First-principles data

At the r2SCAN level, Fe5SiC in Cmc21 shows a mean Bader effective charge QB of Fe of 0.31 e, a mean Bader effective charge QB of Si of -0.25 e and a mean Bader effective charge QB of C of -1.30 e.

At the r2SCAN level, Al3 Ir2 Sr1 in Cmcm shows a strontium 4d density of states at the Fermi energy per eV per strontium atom of 0.43, an iridium 5d density of states at the Fermi energy per eV per iridium atom of 0.37 and an aluminum 3p density of states at the Fermi energy per eV per aluminum atom of 0.26.

According to rigid-ion Morse (force field), ilmenite-type MgGeO3 in R-3 (+1.5% biaxial strain in the (10-10) plane) (remark: without LO-TO splitting) has a highest phonon wavenumber at q = 0 (without LO–TO splitting) of 846 cm-1. Experimentally, unstrained MgGeO3 (R-3) has a highest zone-centre phonon of 719 cm⁻¹ (powder, 293 K, Raman spectroscopy).

At the r²SCAN+U level, Cu1 Ga1 Mg1 Mn1 O4 in I-4 (remark: the magnetic order is undecided) shows an energy change from FM to the most stable non-FM ordering of 0.0 meV per magnetic atom.

At the r2SCAN level, C4 La3 Rh1 in C2/m shows a ΔEf of -0.41 eV atom⁻¹.

According to HSE06, O6 Rh1 Sr2 Ti1 in C2/m has a calculated E_gap of 0.00 eV.

According to r²SCAN+U+rVV10, SrPbMn2Cl8 in I-4m2 has a calculated Eg (direct) of 4.11 eV and a calculated energy gap including spin-orbit interaction of 3.25 eV.

According to r²SCAN with spin–orbit coupling, hole carriers in Al4 Ga2 O9 in P-3c1 has a thermopower S with 1e+18 carriers/cm³ at 900 K of 851 uV/K, a thermopower S with 1e+19 carriers/cm³ at 900 K of 653 uV/K, a thermopower S with 1e+20 carriers/cm³ at 900 K of 454 uV/K and a thermopower S with 1e+21 carriers/cm³ at 900 K of 258 uV/K.

At the PBEsol level, Au2 Ga1 Pt1 Sc4 in R-3m shows an elastic constant C33 of 196.5 GPa, an elastic constant C44 of 36.12 GPa, a Voigt-Reuss-Hill Poisson ratio ν_VRH of 0.344, a longitudinal wave velocity of the polycrystalline aggregate of 4.217 km s⁻¹, a vt (polycrystal) of 2.057 km s⁻¹ and an elastic Debye temperature θD of 260.7 K.

According to r²SCAN+rVV10, Ba4Fe2S4I5 in I4/m (at 300 K) has a phononic part of the thermal conductivity of 0.93 W m-1 K-1, a lattice thermal conductivity without isotope scattering of 0.93 W m-1 K-1, a lattice thermal conductivity at a grain size of 100 nm of 0.81 W m-1 K-1, a lattice component of thermal diffusivity of 0.77 mm²/s, a volumetric specific heat at constant volume of 1.21 MJ/(m³ K) and a heat-capacity-weighted anharmonic phonon linewidth as a percentage of frequency of 2.2.

According to r2SCAN, Ag7 Ga2 Mg3 in I4/mmm has an electric field gradient (EFG) Vzz at gallium nuclei of 1.63 ×10²¹ V/m², a ηQ(Ga) of 0.00, a modulus of the gallium nuclear quadrupole coupling e²Qq/h of 6.76 MHz and a highest zero-field quadrupole resonance frequency of the Ga nuclei of 3.38 MHz.

At the r2SCAN level, Co2 Fe1 Gd2 in Immm shows a small-sphere absorption in water over the 400–700 nm range of 15 μm²/μm³ and a small-sphere absorption in water over the 700–1350 nm range of 5.4 μm²/μm³.